| compound | space group | lab value | theory | remark | result |
|---|---|---|---|---|---|
| TlDyS$_2$ | No. 166 | - | r2SCAN+rVV10 | 4f levels left out | energy above the convex hull 0.0 meV per atom; crystallographic density D$_x$ 6.98 g/cc; SOC-corrected formation energy -1.702 eV atom⁻¹ |
| RbTl$_3$Cr$_2$Cl$_9$ | No. 164 | - | r2SCAN+U+rVV10 | - | energy above the convex hull 65 meV per atom; crystallographic density D$_x$ 4.30 g/cc; SOC-corrected formation energy -1.344 eV atom⁻¹ |
| C8H16N2O6Zn | P21/c | - | r2SCAN+rVV10 | - | energy above the convex hull 118 meV per atom; cohesive energy per atom 4.42 eV atom⁻¹; crystallographic density D$_x$ 1.94 g/cc |
| Cs$_2$VAt$_5$ | No. 42 | - | r2SCAN+rVV10 | - | energy above the convex hull 61 meV per atom; crystallographic density D$_x$ 5.65 g/cc; SOC-corrected formation energy -0.887 eV atom⁻¹ |
| RbNaCoI$_4$ | No. 11 | - | r2SCAN+U+rVV10 | - | energy above the convex hull 21 meV per atom; crystallographic density D$_x$ 4.13 g/cc; SOC-corrected formation energy -1.008 eV atom⁻¹ |
| Na3PaPu3Te8 | R-3m | - | r2SCAN+rVV10 | - | energy above the convex hull 9 meV per atom; cohesive energy per atom 4.05 eV atom⁻¹; crystallographic density D$_x$ 6.63 g/cc; SOC-corrected formation energy -1.271 eV atom⁻¹ |
| InGeF$_3$ | No. 4 | - | r2SCAN+rVV10 | - | energy above the convex hull 220 meV per atom; cohesive energy per atom 3.93 eV atom⁻¹; crystallographic density D$_x$ 4.53 g/cc |
| AuTeBr$_8$ | No. 2 | - | r2SCAN+rVV10 | - | energy above the convex hull 2 meV per atom; cohesive energy per atom 2.08 eV atom⁻¹; crystallographic density D$_x$ 4.92 g/cc; SOC-corrected formation energy -0.264 eV atom⁻¹ |
| CsBiCl14 | P1 | - | r2SCAN+rVV10 | - | energy above the convex hull 69 meV per atom; cohesive energy per atom 2.04 eV atom⁻¹; crystallographic density D$_x$ 2.60 g/cc; SOC-corrected formation energy -0.665 eV atom⁻¹ |
| Ge$_2$VO$_6$ | No. 15 | - | r2SCAN+U | - | energy above the convex hull 97 meV per atom; crystallographic density D$_x$ 4.28 g/cc |
| Ca$_2$MnN$_3$ | No. 15 | - | r²SCAN | - | energy above the convex hull 0.0 meV per atom; cohesive energy per atom 4.61 eV atom⁻¹; crystallographic density D$_x$ 3.65 g/cc |
| NaBe$_4$SbO$_7$ | No. 186 | density 4.285 g/cm³ (swedenborgite, natural crystal, minor Ca, Mg, P) | r²SCAN | - | energy above the convex hull 0.0 meV per atom; cohesive energy per atom 5.52 eV atom⁻¹; crystallographic density D$_x$ 4.29 g/cc; SOC-corrected formation energy -2.543 eV atom⁻¹ |
| Cs$_3$W$_2$OCl$_{10}$ | No. 139 | - | r2SCAN+U+rVV10 | - | energy above the convex hull 19 meV per atom; crystallographic density D$_x$ 3.94 g/cc |
| Mg$_2$Zr$_5$O$_{12}$ | No. 2 | - | r²SCAN | - | energy above the convex hull 44 meV per atom; cohesive energy per atom 7.01 eV atom⁻¹; crystallographic density D$_x$ 5.20 g/cc |
| CuHfF$_6$ | No. 225 | - | r²SCAN | - | energy above the convex hull 49 meV per atom; cohesive energy per atom 5.13 eV atom⁻¹; crystallographic density D$_x$ 4.60 g/cc; SOC-corrected formation energy -3.184 eV atom⁻¹ |
| AlWO4 | C2/m | - | r2SCAN+U | Two compounds that might be among its lowest competing phases, W8O21 (from the Materials Project, space group Pbam, with 116 atoms in its primitive cell) and W25O73 (from the Materials Project, space group P2/c, with 196 atoms in its primitive cell), went uncalculated, so the energy above the hull may be too low | energy above the convex hull 0.0 meV per atom |